Within DFT-r2SCAN, LiNa₂BrI₂ in #63 is found to have a formation enthalpy of -1.64 eV per atom.
PtCu3 in Cmmm was studied in r²SCAN+D3(BJ)-ATM+SOC, where its formation enthalpy equals -0.11 eV per atom. As measured, PtCu3 (Pm-3m) has a formation enthalpy of -43.2 kJ/mol.
Within r²SCAN+rVV10, ScRbTe₂ in #166 is found to have a formation enthalpy of -1.47 eV per atom.
WZr₄ in #87 was studied in r²SCAN+rVV10, where its formation enthalpy equals 0.08 eV per atom.
Ni3Cu in I4/mmm was studied in DFT-r2SCAN, where its formation enthalpy equals 0.04 eV per atom.
Within r²SCAN+rVV10, C18H17N3O in P21 is found to have a formation enthalpy of -0.08 eV per atom.
Within DFT-PBEsol, TiNbSi2As2 in P4mm is found to have a formation enthalpy of -0.71 eV per atom.
MgZn2O3 in Immm was studied in DFT (LDA), where its formation enthalpy equals -1.85 eV per atom.
Ti5Ge4 in P41212 was studied in DFT-r2SCAN, where its formation enthalpy equals -0.73 eV per atom.
zinc metastannate (ZnSnO₃) in #160 was studied in HSE06+D3(BJ) (remark: doubtful: it includes the strain energy of another functional's geometry), where its formation enthalpy equals -1.50 eV per atom.
In₂Pd₃ in #164 was studied in AM05, where its formation enthalpy equals -0.37 eV per atom.
C₁₀H₉FN₂O₄ in #2 was studied in r²SCAN+rVV10, where its formation enthalpy equals -0.27 eV per atom.
CdRhBa in #12 was studied in DFT-r2SCAN, where its formation enthalpy equals -0.32 eV per atom.
Within DFT-r2SCAN, Cd₇S₂Te₅ in #160 is found to have a formation enthalpy of -0.60 eV per atom.
Within r²SCAN+D3(BJ), C₁₈H₁₂N₂O₂ in #2 is found to have a formation enthalpy of -0.15 eV per atom.
Sc4ZnCdGa2 in P4/mmm was studied in DFT-PBEsol, where its formation enthalpy equals -0.51 eV per atom.
Within DFT-HSE06, MoTa₄ in #166 (remark: doubtful: it includes the strain energy of another functional's geometry) is found to have a formation enthalpy of -0.09 eV per atom.
K₄N₂Br₃ in #15 was studied in r²SCAN+rVV10, where its formation enthalpy equals -1.34 eV per atom.
Within DFT-PBEsol, MgNbFe4 in F-43m is found to have a formation enthalpy of -0.09 eV per atom.
Cu3ZnAl2 in Imma was studied in SCAN+rVV10 (remark: doubtful: it includes the strain energy of another functional's geometry), where its formation enthalpy equals -0.25 eV per atom.
Within DFT-r2SCAN, TcK₂Br₂F₄ in #12 is found to have a formation enthalpy of -2.29 eV per atom.
Within DFT-r2SCAN, Pt₄VTa in #47 is found to have a formation enthalpy of -0.70 eV per atom.
FeWO3N in P-1 was studied in r²SCAN+U, where its formation enthalpy equals -1.43 eV per atom.
Within r²SCAN+rVV10, NaLaS2 in R-3m is found to have a formation enthalpy of -2.13 eV per atom.